{"compound": "Al1 O6 Os1 Sr2", "space_group": "Fm-3m, No. 225", "method": "r²SCAN", "total magnetic moment per atom [μ_B/atom]": 0.00}
{"compound": "B1 magnesium oxide", "system": "defect pair of a substitutional B impurity at the Mg site and a Mg vacancy defect", "method": "HSE", "magnetic moment (q = +2) [μB]": 3, "magnetic moment (q = +1) [μB]": 2, "magnetic moment (q = 0) [μB]": 1, "magnetic moment (q = -1) [μB]": 0}
{"compound": "lanthanum arsenate", "space_group": "I41/a, No. 88", "system": "interstitial H", "method": "r2SCAN with HSE06 band edges", "ZPL (h⁺ capture at q = -1) [eV]": 3.86, "relaxation energy E_rel (hole capture, initial charge -1) [eV]": 1.43, "mean phonon energy of the q → q + 1 hole-capture transition with q = -1 [meV]": 60, "S (Huang–Rhys, lower bound) for h⁺ capture at q = -1": 24.1, "classical NMP hole-capture barrier (initial charge state -1) [eV]": 1.03, "emission peak energy for radiative hole capture in charge state -1 [eV]": 2.43}
{"compound": "marcasite-type iron diphosphide", "space_group": "Pnnm, No. 58", "method": "HSE06 with spin–orbit coupling", "Seebeck coefficient at zero doping and 900 K with 1/τ(E) ∝ DOS(E) [μV K⁻¹]": -2}
{"compound": "Pnma GdAlO3(100) on F-43m CdS(110)", "method": "r2SCAN+rVV10 with HSE06 band edges", "remark": "4f levels left out", "hole barrier from GdAlO3 into CdS [eV]": -1.61, "electron barrier from CdS into GdAlO3 [eV]": 3.12}
{"compound": "Ir2 Ti1 V1", "space_group": "P4/mmm, No. 123", "method": "r²SCAN", "EFG V_zz (Ti) [×10²¹ V/m²]": -0.66, "titanium electric field gradient (EFG) asymmetry parameter": 0.17, "absolute value of eQV_zz/h at the titanium nucleus [MHz]": 3.91, "highest Ti NQR frequency [MHz]": 0.836, "EFG V_zz (V) [×10²¹ V/m²]": 2.05, "vanadium electric field gradient (EFG) asymmetry parameter": 0.41}
{"compound": "C16H10Br12", "space_group": "P-1", "method": "r2SCAN+rVV10", "heat of formation [eV per atom]": 0.04}
{"compound": "2H-Y2Ni7", "method": "r²SCAN", "mean atomic volume [Å3/atom]": 13.8}
{"compound": "Ca1 Pu2 Se4", "space_group": "I-42d, No. 122", "method": "r²SCAN", "μ_0M_s [T]": 0.67}
{"compound": "S4 Se2 Ta1 W2", "space_group": "P3m1, No. 156", "method": "r2SCAN+rVV10", "inverse volume compressibility [GPa]": 36.1}
{"compound": "Mn3(SeO3)3·H2O", "space_group": "P-1, No. 2", "method": "HSE", "computed min. direct gap [eV]": 4.03}
{"compound": "Ge1 Mn2 Ni1 O6", "space_group": "R3, No. 146", "method": "r2SCAN+U", "density [g/cm3]": 5.60, "decomposition energy (negative if stable) [meV atom⁻¹]": 37}
{"compound": "Ag1 In1 La1", "space_group": "P-6m2, No. 187", "method": "r²SCAN", "CIE 1976 lightness": 81, "a*": -5, "CIE 1976 b* coordinate": 14, "C*_ab": 15}
{"compound": "Al4 Gd1 Mo2", "space_group": "I4/mmm, No. 139", "method": "r²SCAN", "5d orbital population per Gd atom (occupied states)": 2.4, "normalized first moment of the occupied Gd 5d projected density of states about E_F [eV]": -2.50, "4f orbital population per Gd atom (occupied states)": 7.0, "normalized first moment of the occupied Gd 4f projected density of states about E_F [eV]": -4.99, "4d orbital population per Mo atom (occupied states)": 5.4, "normalized first moment of the occupied Mo 4d projected density of states about E_F [eV]": -2.19}
{"compound": "S1 Se1 W1", "space_group": "P3m1, No. 156", "system": "P3m1 order with 20% unlike pairs", "method": "rev-vdW-DF2", "heat of formation [eV per atom]": -0.75}
{"compound": "In1 S1 Sc2", "system": "(11-20) film, about 9 Å thick (on the ordered crystal's own axes), with Se for the outermost S", "method": "HSEsol", "average DOS within approximately ±0.2 eV of the Fermi level [states/eV per atom]": 0.497}
{"compound": "Ag3 Br2 F6 Ge1", "space_group": "C2/m, No. 12", "method": "r²SCAN", "Br atomic magnetic moment μ(Br) [μB]": 0.10}
{"compound": "Ac2IrHg", "space_group": "R-3m", "method": "r²SCAN", "actinium electric field gradient (EFG) asymmetry parameter": 0.00}
{"compound": "Ca1 Hf1 O8 V2", "space_group": "I-4m2, No. 119", "method": "r²SCAN", "cohesive energy E_c including the spin-orbit interaction [eV per atom]": 6.41}
{"compound": "Ba2 Ge1 S2 Te2", "space_group": "P21/m, No. 11", "system": "at 600 K", "method": "r2SCAN+rVV10", "lattice thermal conductivity κ_L of an individual 100 nm crystallite along the a axis [W/(m K)]": 0.47, "κ_L along b in a single 100 nm grain [W/(m K)]": 0.66, "c-axis κ_ph within one 100 nm crystallite [W/(m K)]": 0.51}
{"compound": "Au4 Ga3 Sr2 Zn1", "space_group": "P-4m2, No. 115", "method": "r²SCAN", "heat of formation [eV per atom]": -0.62}
{"compound": "As1 Au2 Bi1 Cs4", "space_group": "Amm2, No. 38", "system": "substitutional Ge impurity at the Bi site, 1 in 4", "method": "LC-ωPBE", "computed largest energy gap near the Fermi level [eV]": 5.490, "computed electronic gap between occupied and empty levels [eV]": 5.490, "total spin magnetic moment of the cell [μB]": 1, "highest spin moment of any atom [μB]": 0.239}
{"compound": "Co4 Pd1", "space_group": "Immm, No. 71", "method": "DFT-LDA", "remark": "doubtful: it includes the strain energy of another functional's geometry", "heat of formation [eV per atom]": 0.11}
{"compound": "As1 Cd1 P1 Si1", "space_group": "Cc, No. 9", "method": "r²SCAN", "mean Bader atomic volume of cadmium [Å^3]": 21.6, "mean Bader atomic volume of silicon [Å^3]": 11.1, "mean Bader atomic volume of arsenic [Å^3]": 29.4, "mean Bader atomic volume of phosphorus [Å^3]": 28.1}
{"compound": "Ba2 O5 W1", "space_group": "Pnma, No. 62", "method": "HSE", "computed bandgap energy [eV]": 4.36, "observed": "band gap 3.9 eV (powder, UV-vis diffuse reflectance)"}
{"compound": "Cs2TlCrI6", "space_group": "Fm-3m", "method": "r2SCAN+U+rVV10", "E_hull [meV atom⁻¹]": 33, "density [g/cm3]": 4.98, "formation energy per atom including spin-orbit coupling [eV per atom]": -1.053}
{"compound": "Br6 Ge1 In2 Sn1", "space_group": "P4mm, No. 99", "method": "r2SCAN+rVV10", "in-plane electron effective mass m*_ab [mₑ]": 0.19, "electron effective mass m_e* along the c direction [mₑ]": 0.83}
{"compound": "MgV4O10·4H2O", "space_group": "P-1, No. 2", "method": "r2SCAN+U", "EFG V_zz (Mg) [×10²¹ V/m²]": 0.98, "magnesium electric field gradient (EFG) asymmetry parameter": 0.29, "absolute value of eQV_zz/h at the magnesium nucleus [MHz]": 4.71, "highest Mg NQR frequency [MHz]": 1.39}
{"compound": "Al6 Cu2 Pt3 Rh1", "space_group": "I4mm, No. 107", "system": "+2% biaxial strain in the (001) plane", "method": "vdW-DF2", "average DOS within approximately ±0.4 eV of the Fermi level [states/eV per atom]": 0.376, "mean in-plane stress (negative in compression) [GPa]": 2.822}
{"compound": "Cd1 O2 Zn1", "space_group": "Pna21, No. 33", "method": "r²SCAN", "conduction-band Fröhlich electron–phonon coupling constant": 0.416, "electron polaron stabilization energy [meV]": 25, "m*_pol (electron) [mₑ]": 0.12, "Fröhlich α (holes)": 1.45, "hole-polaron binding energy E_b [meV]": 89, "polaron-renormalised hole mass [mₑ]": 2.2}
{"compound": "TaN(10-11) (P-62m)/tetragonal TiGa3(112) stack", "method": "r2SCAN+rVV10", "work of separation [J m⁻²]": 2.86, "minimum distance across the interface d_min [Å]": 1.98, "Φ(TaN) − Φ(TiGa3) [eV]": -0.0322}
{"compound": "C8H8BrNO2", "space_group": "P21, No. 4", "method": "r2SCAN+rVV10", "heat of formation [eV per atom]": -0.24}